First-principles data

a learned potential, harmonic, on a structure that the potential relaxed and DFT didn't predicts that Ni₃O₆Sr [Cmcm] (element: Ni) has a MLIP ratio of the top to the bottom of the first phonon gap (1 if gapless) of 1.02, a ZPE (MLIP) of 74.6 meV per atom, a vibrational entropy at 298 K by a learned potential of 160 J/(mol K), an average vibrational frequency of Ni from a machine-learning potential of 327 cm-1 and a one-dimensional root-mean-square displacement of nickel at 298 K (MLIP) of 0.060 Å.

a learned potential, harmonic, on a structure that the potential relaxed and DFT didn't gives H₂Li₂O₅W [P1] a MLIP ratio of the top to the bottom of the first phonon gap (1 if gapless) of 1.03, a ZPE (MLIP) of 121.7 meV per atom and a vibrational entropy at 298 K by a learned potential of 183 J/(mol K).

a learned potential, harmonic, on a structure that the potential relaxed and DFT didn't predicts that Bi₂Br₂Ca [R3̄m] has a MLIP ratio of the top to the bottom of the first phonon gap (1 if gapless) of 1.2, a ZPE (MLIP) of 19.3 meV per atom and a vibrational entropy at 298 K by a learned potential of 241.0 J/(mol K).

PET-MAD, harmonic (on a structure that the potential relaxed and DFT didn't) gives F₆NaRb₂Sc [Fm3̄m] a MLIP ratio of the top to the bottom of the first phonon gap (1 if gapless) of 1.22, a ZPE (MLIP) of 39.4 meV per atom, a vibrational entropy at 298 K by a learned potential of 315 J/(mol K) and a harmonic vibrational heat capacity at T = 298 K using a machine-learning force field (MLFF) of 223 J/(mol K).

a learned potential, harmonic, on a structure that the potential relaxed and DFT didn't predicts that Al₂F₁₂K₃Na₃ [Ia3̄d] has a MLIP ratio of the top to the bottom of the first phonon gap (1 if gapless) of 1.08, a ZPE (MLIP) of 52.2 meV per atom and a vibrational entropy at 298 K by a learned potential of 492 J/(mol K).

PET-MAD, harmonic (on a structure that the potential relaxed and DFT didn't) gives Cs3MgH5 [P4/mmm] a MLIP ratio of the top to the bottom of the first phonon gap (1 if gapless) of 1.58, a ZPE (MLIP) of 81.9 meV per atom, a vibrational entropy at 298 K by a learned potential of 225.9 J/(mol K) and a harmonic vibrational heat capacity at T = 298 K using a machine-learning force field (MLFF) of 149.4 J/(mol K).

PET-MAD, harmonic (on a structure that the potential relaxed and DFT didn't) predicts that H₂IrLa [Cmcm] (element: H) has a MLIP ratio of the top to the bottom of the first phonon gap (1 if gapless) of 4.58, a ZPE (MLIP) of 116.0 meV per atom, a vibrational entropy at 298 K by a learned potential of 93.6 J/(mol K), a harmonic vibrational heat capacity at T = 298 K using a machine-learning force field (MLFF) of 58.4 J/(mol K), an average vibrational frequency of H from a machine-learning potential of 1146 cm-1 and a one-dimensional root-mean-square displacement of hydrogen at 298 K (MLIP) of 0.149 Å.

a learned potential, harmonic, on a structure that the potential relaxed and DFT didn't predicts that MgO₆Sb₂ [P4₂/mnm] has a MLIP ratio of the top to the bottom of the first phonon gap (1 if gapless) of 1.07, a ZPE (MLIP) of 80.4 meV per atom and a vibrational entropy at 298 K by a learned potential of 133.2 J/(mol K). Experimentally, it has a standard entropy of 139.3 J/(mol K) (bystromite (tetragonal), powder, 298 K, relaxation calorimetry).

a learned potential, harmonic, on a structure that the potential relaxed and DFT didn't gives BaO₄SrTi [I4mm] a MLIP ratio of the top to the bottom of the first phonon gap (1 if gapless) of 1.12, a ZPE (MLIP) of 54.5 meV per atom and a vibrational entropy at 298 K by a learned potential of 164.5 J/(mol K). When BaO4SrTi (phase not stated) is measured, the standard entropy is 45.8 cal/(mol K) (298.16 K, equimolar solid solution of Ba2TiO4 and Sr2TiO4, low-temperature calorimetry).

a learned potential, harmonic, on a structure that the potential relaxed and DFT didn't predicts that Mn₇O₈ [Fm3̄m] has a MLIP ratio of the top to the bottom of the first phonon gap (1 if gapless) of 1.03, a ZPE (MLIP) of 59.2 meV per atom and a vibrational entropy at 298 K by a learned potential of 298 J/(mol K).

PET-MAD, harmonic (on a structure that the potential relaxed and DFT didn't) gives AgAuBr4 [I4/mcm] (element: Ag) a MLIP ratio of the top to the bottom of the first phonon gap (1 if gapless) of 1.51, a ZPE (MLIP) of 18.1 meV per atom, a vibrational entropy at 298 K by a learned potential of 296.4 J/(mol K), a harmonic vibrational heat capacity at T = 298 K using a machine-learning force field (MLFF) of 145.8 J/(mol K) and an average vibrational frequency of Ag from a machine-learning potential of 47 cm-1.

PET-MAD, harmonic (on a structure that the potential relaxed and DFT didn't) gives Ca3N2 [F-43m] a MLIP ratio of the top to the bottom of the first phonon gap (1 if gapless) of 1.02, a ZPE (MLIP) of 48.6 meV per atom, a vibrational entropy at 298 K by a learned potential of 121.5 J/(mol K) and a harmonic vibrational heat capacity at T = 298 K using a machine-learning force field (MLFF) of 107.5 J/(mol K). Experiment gives Ca3N2 (Ia-3) a standard entropy of 114.9 J/(mol K) (298.15 K, low-temperature heat capacity calorimetry) and a heat capacity of 113 J/(mol K) (single crystal, 298 K).

PET-MAD, harmonic (on a structure that the potential relaxed and DFT didn't) predicts that CuS₆ScTi₂ [R3̄] (element: Cu) has a MLIP ratio of the top to the bottom of the first phonon gap (1 if gapless) of 1, a ZPE (MLIP) of 38.5 meV per atom, a vibrational entropy at 298 K by a learned potential of 300 J/(mol K), a harmonic vibrational heat capacity at T = 298 K using a machine-learning force field (MLFF) of 227 J/(mol K), an average vibrational frequency of Cu from a machine-learning potential of 55 cm-1 and a one-dimensional root-mean-square displacement of copper at 298 K (MLIP) of 0.241 Å.

PET-MAD, harmonic (on a structure that the potential relaxed and DFT didn't) predicts that AgMgSb [Cmcm] has a MLIP ratio of the top to the bottom of the first phonon gap (1 if gapless) of 1.04, a ZPE (MLIP) of 21.4 meV per atom, a vibrational entropy at 298 K by a learned potential of 129.9 J/(mol K) and a harmonic vibrational heat capacity at T = 298 K using a machine-learning force field (MLFF) of 72.6 J/(mol K).

a learned potential, harmonic, on a structure that the potential relaxed and DFT didn't predicts that Be₃P₂ [P4₂/nmc] has a MLIP ratio of the top to the bottom of the first phonon gap (1 if gapless) of 1.03, a ZPE (MLIP) of 70.7 meV per atom and a vibrational entropy at 298 K by a learned potential of 80.5 J/(mol K).

PET-OMat, harmonic, on a structure that the potential relaxed and DFT didn't gives Fe₅Li₃Mo₂O₁₀ [P1̄] a MLIP ratio of the top to the bottom of the first phonon gap (1 if gapless) of 1.03, a ZPE (MLIP) of 56.2 meV per atom and a vibrational entropy at 298 K by a learned potential of 414 J/(mol K).